Crystal & Space group & Case & Theory & Result & experiment \\
\hline
Y2CoPt4Ga3 & P-4m2 & - & r2SCAN & energy above hull 72 meV/atom; cohesive energy 5.35 eV/atom; states at Fermi level 0.46 per eV per atom; unenhanced Sommerfeld coefficient 10.8 mJ/(mol K²); density 11.34 g/cm³; formation energy with spin-orbit coupling -0.911 eV/atom & - \\
YCoRu & Imma & - & r2SCAN & energy above hull 7 meV/atom; cohesive energy 5.28 eV/atom; states at Fermi level 0.56 per eV per atom; unenhanced Sommerfeld coefficient 3.96 mJ/(mol K²); density 8.22 g/cm³ & - \\
Bi$_{2}$CuTi$_{8}$ & C2/m & - & r2SCAN & energy above hull 62 meV/atom; cohesive energy 4.28 eV/atom; states at Fermi level 0.69 per eV per atom; unenhanced Sommerfeld coefficient 17.9 mJ/(mol K²); density 7.26 g/cm³; formation energy with spin-orbit coupling -0.083 eV/atom & - \\
Ga$_{3}$Zn$_{4}$MgCa$_{2}$ & P$\bar{4}$m2 & - & r2SCAN & energy above hull 44 meV/atom; cohesive energy 2.38 eV/atom; states at Fermi level 0.38 per eV per atom; unenhanced Sommerfeld coefficient 8.9 mJ/(mol K²); density 4.90 g/cm³ & - \\
YPd3Al2 & P6/mmm & - & PBEsol+DMFT & electronic heat capacity coefficient γ 8.262 mJ/(mol K²) & - \\
Ga$_{4}$AgSc & Immm & - & r2SCAN & energy above hull 84 meV/atom; cohesive energy 3.30 eV/atom; states at Fermi level 0.32 per eV per atom; unenhanced Sommerfeld coefficient 4.56 mJ/(mol K²); density 6.84 g/cm³ & - \\
ordered AuSe$_{0.5}$S$_{0.5}$ & Cm & - & r2SCAN+rVV10 & vibrational entropy (50 K) 16.0 J/(mol K); vibrational entropy (100 K) 33.8 J/(mol K); vibrational entropy (200 K) 60.2 J/(mol K); vibrational entropy (298 K) 78.2 J/(mol K); vibrational entropy (600 K) 111.6 J/(mol K); vibrational entropy (1000 K) 136.8 J/(mol K) & - \\
Al$_{3}$Zn$_{2}$La & C2/m & - & r2SCAN & energy above hull 81 meV/atom; cohesive energy 3.28 eV/atom; states at Fermi level 0.30 per eV per atom; unenhanced Sommerfeld coefficient 4.32 mJ/(mol K²); density 4.99 g/cm³ & - \\
PtMg$_{3}$Sc$_{3}$Si$_{2}$ & P$\bar{6}$2m & - & r2SCAN & energy above hull 0.0 meV/atom; cohesive energy 4.33 eV/atom; states at Fermi level 0.26 per eV per atom; unenhanced Sommerfeld coefficient 5.58 mJ/(mol K²); density 4.48 g/cm³; formation energy with spin-orbit coupling -0.744 eV/atom & - \\
thallium iodide (TlI) & Cmcm & - & r2SCAN+rVV10 & isochoric heat capacity (50 K) 41.4 J/(mol K); isochoric heat capacity (100 K) 47.4 J/(mol K); isochoric heat capacity (200 K) 49.2 J/(mol K); isochoric heat capacity (298 K) 49.6 J/(mol K); isochoric heat capacity (600 K) 49.8 J/(mol K); isochoric heat capacity (1000 K) 49.8 J/(mol K) & heat capacity = 52.51 J/(mol K) (298 K) \\
SmCo3P2 & Pmmn & - & r2SCAN & energy above hull 16 meV/atom; states at Fermi level 0.48 per eV per atom; unenhanced Sommerfeld coefficient 6.78 mJ/(mol K²); density 8.08 g/cm³; net moment without 4f moments 1.25 μB per formula unit & - \\
V$_{3}$CrNa$_{3}$Se$_{8}$ & R$\bar{3}$m & - & r2SCAN & energy above hull 24 meV/atom; cohesive energy 3.79 eV/atom; states at Fermi level 0.48 per eV per atom; unenhanced Sommerfeld coefficient 17.1 mJ/(mol K²); density 4.60 g/cm³ & - \\
IrYGe$_{2}$ & Immm & - & r2SCAN & isochoric heat capacity (50 K) 31.6 J/(mol K); isochoric heat capacity (100 K) 66.8 J/(mol K); isochoric heat capacity (200 K) 88.8 J/(mol K); isochoric heat capacity (298 K) 94.8 J/(mol K); isochoric heat capacity (600 K) 98.4 J/(mol K); isochoric heat capacity (1000 K) 99.2 J/(mol K) & - \\
LaPt2B2C & I4/mmm & - & r2SCAN & energy above hull 20 meV/atom; cohesive energy 6.60 eV/atom; states at Fermi level 0.34 per eV per atom; unenhanced Sommerfeld coefficient 4.74 mJ/(mol K²); density 11.53 g/cm³; formation energy with spin-orbit coupling -0.710 eV/atom & - \\
Sb$_{3}$As & Pmm2 & - & r2SCAN+rVV10 & energy above hull 35 meV/atom; cohesive energy 2.83 eV/atom; states at Fermi level 0.09 per eV per atom; unenhanced Sommerfeld coefficient 0.80 mJ/(mol K²); density 6.46 g/cm³; formation energy with spin-orbit coupling 0.031 eV/atom & - \\
MoTa$_{2}$SeS$_{5}$ & Cm & - & r2SCAN+rVV10 & energy above hull 18 meV/atom; cohesive energy 5.61 eV/atom; states at Fermi level 0.44 per eV per atom; unenhanced Sommerfeld coefficient 9.27 mJ/(mol K²); density 6.61 g/cm³; formation energy with spin-orbit coupling -1.077 eV/atom & - \\
V$_{7}$Cu$_{2}$S$_{12}$ & P$\bar{1}$ & - & r2SCAN & energy above hull 45 meV/atom; cohesive energy 4.68 eV/atom; states at Fermi level 0.20 per eV per atom; unenhanced Sommerfeld coefficient 10.1 mJ/(mol K²); density 4.15 g/cm³ & - \\
ScY$_{2}$Ca & P4/mmm & - & r2SCAN & energy above hull 75 meV/atom; cohesive energy 3.51 eV/atom; states at Fermi level 0.46 per eV per atom; unenhanced Sommerfeld coefficient 4.28 mJ/(mol K²); density 3.24 g/cm³ & - \\
ordered BaAg$_{2}$In$_{1.5}$Ga$_{0.5}$ & P$\bar{4}$m2 & - & r2SCAN & energy above hull 63 meV/atom; cohesive energy 2.88 eV/atom; states at Fermi level 0.64 per eV per atom; unenhanced Sommerfeld coefficient 7.50 mJ/(mol K²); density 7.09 g/cm³ & - \\
Au$_{2}$RhFe & P4mm & - & r2SCAN & energy above hull 99 meV/atom; cohesive energy 4.26 eV/atom; states at Fermi level 0.44 per eV per atom; unenhanced Sommerfeld coefficient 4.16 mJ/(mol K²); density 14.79 g/cm³; formation energy with spin-orbit coupling -0.025 eV/atom & - \\
Ti$_{2}$CoSe$_{4}$ & C2/m & - & PBEsol+DMFT & electronic heat capacity coefficient γ 27.468 mJ/(mol K²) & - \\
Y$_{4}$C$_{2}$SbS & P$\bar{6}$m2 & - & r2SCAN & energy above hull 75 meV/atom; cohesive energy 5.81 eV/atom; states at Fermi level 0.15 per eV per atom; unenhanced Sommerfeld coefficient 2.88 mJ/(mol K²); density 5.36 g/cm³; formation energy with spin-orbit coupling -1.163 eV/atom & - \\
Ag$_{3}$Cu$_{2}$Pd$_{7}$ & Fmmm & - & r2SCAN & energy above hull 42 meV/atom; cohesive energy 3.80 eV/atom; states at Fermi level 0.51 per eV per atom; unenhanced Sommerfeld coefficient 14.4 mJ/(mol K²); density 11.07 g/cm³ & - \\
MnYAsO$_{6}$ & P312 & - & a learned potential, quasi-harmonic to first order, at constant pressure, without any electrons' part, on a structure that the potential relaxed and DFT didn't & heat capacity at constant pressure at 300 K by a learned potential 157.5 J/(mol K) & - \\
Pd$_{3}$Pt & Cmmm & - & PBEsol+DMFT & electronic heat capacity coefficient γ 15.628 mJ/(mol K²) & - \\
B19 AuTi martensite & - & +1.5% [010] uniaxial strain, lateral dimensions fixed & PBEsol+DMFT & electronic heat capacity coefficient γ 16.124 mJ/(mol K²) & - \\
In$_{4}$IrRh$_{3}$ & P4/mmm & - & r2SCAN & energy above hull 19 meV/atom; cohesive energy 4.56 eV/atom; states at Fermi level 0.28 per eV per atom; unenhanced Sommerfeld coefficient 5.28 mJ/(mol K²); density 12.07 g/cm³; formation energy with spin-orbit coupling -0.422 eV/atom & - \\
ruthenium (Ru) & - & under +3.38% shear between [1$\bar{1}$00] and [0001] & PBEsol+DMFT & electronic heat capacity coefficient γ 2.210 mJ/(mol K²) & unstrained Ru (A3, P63/mmc): Sommerfeld coefficient = 2.8 mJ/(mol K²) \\
Ga$_{3}$NiY$_{4}$ & Pmm2 & - & r2SCAN, harmonic & vibrational entropy at 298 K by r2SCAN 312.8 J/(mol K); highest phonon at Γ without the LO shift by r2SCAN 204 cm⁻¹; most imaginary phonon (negative, or 0 if there is none) by r2SCAN 0 cm⁻¹; lowest optical phonon at Γ (negative if imaginary) by r2SCAN 54 cm⁻¹; mean phonon frequency by r2SCAN 127 cm⁻¹; zero-point energy by r2SCAN 23.7 meV per atom & - \\
FeTi2Si2 & C2/m & - & PBEsol+DMFT & electronic heat capacity coefficient γ 7.215 mJ/(mol K²) & - \\
Hf$_{3}$SiO$_{8}$ & P$\bar{4}$3m & - & r2SCAN & isochoric heat capacity (50 K) 29 J/(mol K); isochoric heat capacity (100 K) 77 J/(mol K); isochoric heat capacity (200 K) 160 J/(mol K); isochoric heat capacity (298 K) 210 J/(mol K); isochoric heat capacity (600 K) 270 J/(mol K); isochoric heat capacity (1000 K) 288 J/(mol K) & - \\
MoB & I41/amd & - & r2SCAN, quasi-harmonic to first order, at constant pressure, with the electrons' part, if any & heat capacity at constant pressure at 300 K by r2SCAN 37.6 J/(mol K) & heat capacity = 39.4 J/(mol K) (polycrystal, 298.16 K, drop calorimetry) \\